Computed values

1. Sn₂AgCo [P-3m1]: HSE lowest optical-branch frequency at the BZ center (negative for an imaginary mode) 103.3 cm⁻¹
2. BeCdSn2As4 [I-42m]: r²SCAN+rVV10 and r²SCAN Fröhlich α (holes) 0.124, polaron binding energy for holes 3.3 meV, polaron effective mass mp* (holes) 0.32 m_0, average LO phonon energy 27 meV
3. Sn₂YNaBr₈ [P2/m]: r²SCAN+rVV10 electron DOS effective mass 1.7 m_0, effective density of states in the conduction band at room temperature 5.5e+19 cm^-3, energy difference between the first and second conduction bands 0.06 eV, effective mass (holes) 1.2 m_0, hole DOS effective mass 2.5 m_0, effective density of states for holes at room temperature 1e+20 cm^-3
4. Pu₂CaKBr₈ [P2/m]: r²SCAN+U magnitude of ms(Pu) with SOC 5.07 Bohr magnetons, total ms (with SOC) 10.73 μB per formula unit
5. WIr2Ga [P4/mmm]: r²SCAN N(E) within ~0.4 eV of EF 0.348 states/eV per atom
6. stannite-type CdCu₂SiTe₄: HSE calculated min. direct gap 1.32 eV, calculated electronic band gap Eg with SOC included 1.07 eV, calculated Eg^dir (with SOC) 1.10 eV
7. Mg3ZnSeTe3 [Cm], +0.75% biaxial strain in the (100) plane: PET-OMAD-S (machine-learned potential) (remark: without LO-TO splitting) top zone-centre optical mode 282 cm⁻¹
8. Ag₂BaSiSe₂S₂ [C2]: HSE optical dielectric constant 5.84, RI 2.42, optical birefringence 0.175, reflectance R (hν < Eg) 0.172, electronic polarizability αe 28.5 Å³ per formula unit
9. Zn₃BeS₄ [P-43m]: GGA-PBEsol low-frequency dielectric constant 8.6
10. wurtzite LiBr: GGA-PBEsol atomic volume 24.5 Å³ per atom [measured: LiBr (Fm-3m): volume = 20.81 Å³/atom (diffraction)]
11. TcRb₂I₂Cl₄ [I4/mmm]: r²SCAN+rVV10 shifted to the HSE06 gap calculated onset–gap separation (E_onset − E_gap) 0.17 eV, direct-transition absorption onset at α = 10 × 10⁴ cm⁻¹ 2.78 eV, direct optical absorption coefficient α at λ = 589 nm 0.00 per μm, maximum theoretical PV efficiency for a 0.5-micrometer-thick absorber (direct absorption only) 8.0 %
12. Sn₂ZnIr₂ [P-3m1]: r²SCAN calculated electronic band gap Eg with SOC included 0.00 eV
13. Ag2B2Se3S [C2], at 300 K: r²SCAN frequency at 50% cumulative lattice thermal conductivity 54 cm⁻¹, frequency at 90% cumulative lattice thermal conductivity 310 cm⁻¹
14. Th4Sb3Te [Cmmm]: r²SCAN shear modulus μ 29 GPa, E-modulus 78 GPa
15. Zr₄ScSe₈ [R-3m]: r²SCAN absorptive part of the interband relative permittivity at 0.5 eV 7.2, absorptive part of the interband relative permittivity at 0.75 eV 5.6, absorptive part of the interband relative permittivity at 1 eV 1.6, absorptive part of the interband relative permittivity at 1.25 eV 1.6, absorptive part of the interband relative permittivity at 1.5 eV 4.0, absorptive part of the interband relative permittivity at 2 eV 6.9
16. amorphous 72HfO₂-28TiO₂ (mol%): r²SCAN (remark: a learned potential made the glass) εs 21.181
17. PtNa₂O₂ [Immm]: r²SCAN mh* along a 1.0 m_0, effective mass of holes in the b direction 9.4 m_0, mh* (∥ c) 11 m_0
18. Sc4Pt3Zn [R-3m], (0001) surface, ending in Pt over Sc and, on the other side, ending in Sc over Pt: r²SCAN average surface energy 1.36 J m⁻², mean tensile surface stress averaged over in-plane directions 1.4 N/m
19. NbSbO₄ [Pna2₁], for T = 600 K: r²SCAN frequency at 50% cumulative lattice thermal conductivity 62 cm⁻¹, frequency at 90% cumulative lattice thermal conductivity 401 cm⁻¹
20. Ni2SnGe [Pbcm]: r²SCAN plasma frequency 5.63 eV, root-mean-square Fermi velocity 6.21 ×10⁵ m/s, ρλ 11.0 ×10⁻¹⁶ Ω m², min. plasma freq. 4.92 eV, highest plasma frequency ωp in any direction 6.66 eV, product of resistivity and electron mean free path along the most favourable axis 8.46 ×10⁻¹⁶ Ω m²
21. PtSSe on WSSe: HSE06 with r²SCAN's spin-orbit shift calculated bandgap of WSSe 1.90 eV, calculated bandgap of PtSSe 2.11 eV
22. double perovskite PtZnLa₂O₆, for T = 600 K: r²SCAN lattice thermal conductivity along the a axis within a single 100 nm grain 2.0 W/m·K, phonon thermal conductivity in the b direction inside one 100 nm grain 1.8 W/m·K, c-axis κph within one 100 nm crystallite 2.1 W/m·K
23. WV₄ [R-3m], 12 GPa: r²SCAN+SOC calculated VBM–CBM gap 0.00 eV
24. CuSr₂TeO₆ [I4/m]: r²SCAN phonon cutoff frequency 727 cm⁻¹, frequency of the uppermost LO branch as q → 0 723 cm⁻¹, average phonon frequency 316 cm⁻¹, Debye characteristic temperature from the first moment of the phonon spectrum 606 K, maximum phonon gap 86 cm⁻¹, ZPVE 58.7 meV/atom [measured: Debye temperature = 381 K (polycrystal, calorimetric, T^3 term of the heat capacity below 10 K)]